crystal  symmetry  case  theory  result  observed
Ca4PdAl3  Pmm2  -  r2SCAN  energy above hull 72 meV/atom; cohesive energy 3.28 eV/atom; states at Fermi level 0.52 per eV per atom; unenhanced Sommerfeld coefficient 9.84 mJ/(mol K²); density 2.67 g/cm³  -
BaPd4Ga4  I4/m  -  r2SCAN  energy above hull 38 meV/atom; cohesive energy 3.98 eV/atom; states at Fermi level 0.30 per eV per atom; unenhanced Sommerfeld coefficient 6.30 mJ/(mol K²); density 7.94 g/cm³  -
Rh5Ni3  I-4m2  on the lattice of Co5Ni3  PBEsol+DMFT  electronic heat capacity coefficient γ 40.848 mJ/(mol K²)  -
Hf2Zr2FeNiAs2  Pm  -  PBEsol+DMFT  electronic heat capacity coefficient γ 15.416 mJ/(mol K²)  -
Ti2Cu2B3  Cmcm  -  r2SCAN, quasi-harmonic to first order, at constant pressure, with the electrons' part, if any  heat capacity at constant pressure at 300 K by r2SCAN 128.1 J/(mol K)  -
Sr2MgIr3As4  P-4m2  -  r2SCAN  energy above hull 125 meV/atom; cohesive energy 4.52 eV/atom; states at Fermi level 0.48 per eV per atom; unenhanced Sommerfeld coefficient 11.4 mJ/(mol K²); density 9.09 g/cm³; formation energy with spin-orbit coupling -0.701 eV/atom  -
MoP  Pnma  -  r2SCAN  superconducting gap 0.16 meV; gap spread 48 %; London penetration depth 69 nm; coherence length 350 nm; Sommerfeld coefficient with phonon enhancement 3.2 mJ/(K² mol of formula units); states of both spins at Fermi level 0.47 per eV per atom  MoP (P-6m2): Sommerfeld coefficient 2.38 mJ/(mol K²) (from the heat capacity, on a single crystal)
Ba2Au15Sn2  R-3m  -  r2SCAN  energy above hull 30 meV/atom; cohesive energy 3.57 eV/atom; states at Fermi level 0.31 per eV per atom; unenhanced Sommerfeld coefficient 13.7 mJ/(mol K²); density 14.37 g/cm³; formation energy with spin-orbit coupling -0.304 eV/atom  -
LaCuZnGe2  I-4m2  -  r2SCAN  energy above hull 13 meV/atom; cohesive energy 3.97 eV/atom; states at Fermi level 0.29 per eV per atom; unenhanced Sommerfeld coefficient 3.45 mJ/(mol K²); density 7.30 g/cm³  -
La2YPt4Ge3  P-4m2  -  r2SCAN  energy above hull 111 meV/atom; cohesive energy 5.70 eV/atom; states at Fermi level 0.68 per eV per atom; unenhanced Sommerfeld coefficient 16.1 mJ/(mol K²); density 10.84 g/cm³; formation energy with spin-orbit coupling -1.043 eV/atom  -
AgAu4Zn4  I4/m  -  r2SCAN  energy above hull 75 meV/atom; cohesive energy 2.63 eV/atom; states at Fermi level 0.26 per eV per atom; unenhanced Sommerfeld coefficient 5.49 mJ/(mol K²); density 13.22 g/cm³; formation energy with spin-orbit coupling -0.142 eV/atom  -
LiInSi2O6  C2/c  -  r2SCAN  vibrational entropy (50 K) 7 J/(mol K); vibrational entropy (100 K) 32 J/(mol K); vibrational entropy (200 K) 94 J/(mol K); vibrational entropy (298 K) 152 J/(mol K); vibrational entropy (600 K) 288 J/(mol K); vibrational entropy (1000 K) 404 J/(mol K)  -